{"formula": "YBO2Se", "sg": "Cmc21, No. 36", "case": "zirconium on the yttrium site", "xc": "r²SCAN with HSE06 band edges", "(+1/0) charge transition level above the VBM [eV]": 2.15, "(+1/0) charge transition level below the CBM [eV]": 1.13, "(0/-1) charge transition level above the VBM [eV]": 2.93, "(0/-1) charge transition level below the CBM [eV]": 0.36}
{"formula": "alpha-Ge3N4", "case": "gallium on the germanium site, site 6c at 0.09 0.83 0.3", "xc": "r²SCAN with HSE06 band edges", "remark": "further charges may be stable", "ZPL of the conduction-band-to-defect transition (initial charge state 0) [eV]": 2.82, "lattice reorganization energy λ (e⁻ capture, initial q = 0) [eV]": 0.72, "average vibrational quantum for electron capture by a centre of charge 0 [meV]": 58, "S (Huang–Rhys, lower bound) for e⁻ capture at q = 0": 12.4, "classical ΔE_b for nonradiative electron capture at charge 0 [eV]": 1.53, "photoluminescence peak energy for radiative recombination of a conduction-band electron with the defect in charge state 0 [eV]": 2.10}
{"formula": "La14Co3Pt6", "sg": "P3m1, No. 156", "xc": "r²SCAN", "La 5d orbital occupancy per atom": 2.2, "La 5d-band center vs. E_F (occupied states) [eV]": -1.90, "La 4f orbital occupancy per atom": 0.2, "La 4f-band center vs. E_F (occupied states) [eV]": -1.86, "Co 3d orbital occupancy per atom": 8.0, "Co 3d-band center vs. E_F (occupied states) [eV]": -1.51}
{"formula": "Sc2RhPt3Si4", "sg": "P-4m2", "xc": "r²SCAN", "heat of formation [eV per atom]": -1.06}
{"formula": "Ba3CrU2S9", "sg": "P-3m1, No. 164", "xc": "r²SCAN+rVV10", "Cr-site μ_spin magnitude (incl. SOC) [μ_B]": 2.65, "U-site μ_spin magnitude (incl. SOC) [μ_B]": 1.33, "total spin mag. moment incl. SO coupling [μB per formula unit]": 5.79}
{"formula": "2H-ZnSe", "case": "arsenic on the selenium site", "xc": "r²SCAN with HSE06 band edges", "remark": "further charges may be stable", "no. of unpaired electrons for defect charge 0": 1, "no. of unpaired electrons for defect charge -1": 0.00}
{"formula": "TlPu3Br8", "sg": "R-3m", "xc": "r²SCAN+U", "Pu-site μ_spin magnitude (incl. SOC) [μ_B]": 5.17, "total spin mag. moment incl. SO coupling [μB per formula unit]": 16.59}
{"formula": "Sr2MgMoN4", "sg": "Pmmn", "xc": "r²SCAN", "remark": "elastically unstable", "D_calc [g/cm3]": 4.52}
{"formula": "Rb2Er(SeO3)F3", "sg": "R3m, No. 160", "xc": "r²SCAN+rVV10", "shear modulus of elasticity [GPa]": 30, "Young's modulus [GPa]": 74}
{"formula": "Co4P4Se3S", "sg": "R3, No. 146", "xc": "mBJ", "theoretical direct gap E_g,dir [eV]": 1.701}
{"formula": "Cu2HgSiS4", "sg": "Pmn21, No. 31", "xc": "r²SCAN", "copper phonon band centre [cm-1]": 113, "mercury phonon band centre [cm-1]": 57, "silicon phonon band centre [cm-1]": 375, "sulfur phonon band centre [cm-1]": 273}
{"formula": "La2HfO5", "sg": "Cmcm, No. 63", "xc": "r²SCAN shifted to the HSE06 gap", "refractive index n (λ → ∞)": 1.90, "ε_∞": 3.62, "refractive index at 589 nm": 1.93, "optical anisotropy Δn in the long-wavelength limit": 0.040, "Δn(589 nm)": 0.042, "V_d": 41}
{"formula": "CoO(OH)", "sg": "Pnma, No. 62", "xc": "HSE06", "theoretical band gap [eV]": 4.09}
{"formula": "Cd2La3In", "sg": "P4/mmm", "xc": "r²SCAN+rVV10", "heat of formation [eV per atom]": -0.45}
{"formula": "Ti4SnP2S", "sg": "P-6m2", "xc": "r²SCAN", "ρλ along the worst axis [×10⁻¹⁶ Ω m²]": 28.2}
{"formula": "SrCd2Ag3", "sg": "P6/mmm, No. 191", "xc": "r²SCAN", "c-axis resistivity–mean free path product [10⁻¹⁶ Ω m²]": 9.216}
{"formula": "Cu2BeSiSe4", "sg": "I-42m, No. 121", "case": "mobile holes (h⁺)", "xc": "HSE06 + spin-orbit coupling", "thermoelectric power at 300 K and a carrier density of 1e+18 cm⁻³ [μV K⁻¹]": 438, "thermoelectric power at 300 K and a carrier density of 1e+19 cm⁻³ [μV K⁻¹]": 257, "thermoelectric power at 300 K and a carrier density of 1e+20 cm⁻³ [μV K⁻¹]": 132, "thermoelectric power at 300 K and a carrier density of 1e+21 cm⁻³ [μV K⁻¹]": 48}
{"formula": "Mg3Ir3Cu2B", "sg": "P-62m, No. 189", "xc": "r²SCAN", "PDOS(E_F) of iridium 5d orbitals per eV per atom of Ir": 0.46, "PDOS(E_F) of copper 3d orbitals per eV per atom of Cu": 0.15, "PDOS(E_F) of boron 2p orbitals per eV per atom of B": 0.28}
{"formula": "Ba3MnSb2O9", "sg": "C2/c", "xc": "HSE06", "size of the largest magnetic moment inside any manganese atomic sphere [μ_B]": 4.23, "expt.": "ordered moment 4.08 μB (for Mn, 2.3 K, powder neutron diffraction)"}
{"formula": "BiZrSbO6", "sg": "P-31c, No. 163", "xc": "r²SCAN + spin-orbit coupling", "spin splitting ΔE_VB [meV]": 0.00, "valence-band spin-splitting strength α_v [eV Å]": 0.00, "CB spin splitting [meV]": 0.00, "coefficient α of the linear-in-k spin splitting in the conduction band [eV Å]": 0.00}
{"formula": "Cs4Ag2TiWS8", "sg": "C2, No. 5", "xc": "HSE06", "volume per atom [Å³/atom]": 33.1}
{"formula": "tetradymite-type Sb2Te2Se", "xc": "r²SCAN+rVV10", "sum of the 0 K compliance matrix elements S11 and S12 [1/TPa]": 12.0, "elastic compliance S13 at 0 K [1/TPa]": -6.36, "elastic compliance S33 at 0 K [1/TPa]": 36.6}
{"formula": "Na2CdZnF6", "sg": "Fm-3m, No. 225", "xc": "r²SCAN", "heat of formation [eV per atom]": -2.58}
{"formula": "Sc6ZnSn2", "sg": "P-62m, No. 189", "xc": "r²SCAN", "volume magnetization μ_0M [T]": 0.26, "degree of spin polarisation at the Fermi energy [%]": 60}